Calculated properties

grumiplucite (Bi2HgS4) by HSE06 hybrid DFT => high-frequency dielectric constant 9.46, n 3.08, n_max − n_min 0.290, reflectance in the transparent region below the gap 0.259, electronic polarisability 31.3 Å³ per formula unit
NbPt3 in Pm-3m, no. 221, under uniaxial strain of +0.75% in the [001] direction by SOGGA => mean atomic volume 15.3 Å3/atom; vs experimental value: unstrained NbPt3 (P21/m): volume = 15.35 Å³/atom (diffraction)
Sr2Sc2O5 in Pmma, no. 51, spin polarisation off by r2SCAN meta-GGA => mean atomic volume 14.4 Å3/atom
Sn3S4 in C2/m, no. 12, hole carriers by r2SCAN+SOC (remark: The undoped crystal's own electrons and holes change the coefficient by 10 μV/K or more up to 10¹⁸ per cm³ at 600 K and up to 10¹⁹ at 900 K, and the second set's often at heavier doping and lower temperature too. Those values, of which some even have their sign reversed, hang on the gap, and on giving electrons and holes the same relaxation time. r2SCAN usually makes a gap too narrow. HSE06 gives these bands a gap of 0.73 eV) => thermopower at 600 K for a doping level of 1e+18 cm⁻³ 391 μV K⁻¹, thermopower at 600 K for a doping level of 1e+19 cm⁻³ 334 μV K⁻¹, thermopower at 600 K for a doping level of 1e+20 cm⁻³ 175 μV K⁻¹, thermopower at 600 K for a doping level of 1e+21 cm⁻³ 90 μV K⁻¹
LaSnSb in Cmcm, no. 63, 121Sb Mössbauer spectrum by r2SCAN+rVV10 => Sb isomer shift relative to InSb -0.86 mm/s, eQV_zz(Sb) -15.96 mm/s, Sb-site V_zz 36.4 ×10²¹ V/m², asymmetry parameter of the electric field gradient at Sb 0.85
In4Sn3O12 in P1, no. 1 by r2SCAN meta-GGA (remark: signs depend on the cell's orientation) => electro-optical coefficient r21 0.09 pm/V, electro-optical coefficient r61 0.07 pm/V, electro-optical coefficient r42 0.06 pm/V, electro-optical coefficient r43 -0.03 pm/V, electro-optical coefficient r32 0.02 pm/V, electro-optical coefficient r41 0.01 pm/V
SiSb2 in Pbam, no. 55 by r2SCAN+rVV10 => energy above the convex hull 102 meV per atom, cohesive energy 3.37 eV/atom, calculated density 5.10 g/cc, formation energy per atom including spin-orbit coupling 0.104 eV/atom
m-gallium telluride, O atom occupying a Te lattice site (OTe), site multiplicity 4, Wyckoff letter i, coordinates 0.34, 0, 0.32 by HSE06 hybrid DFT (remark: further charges may be stable) => (0/−2) charge transition level above the VBM 1.58 eV, (0/−2) charge transition level below the CBM 0.11 eV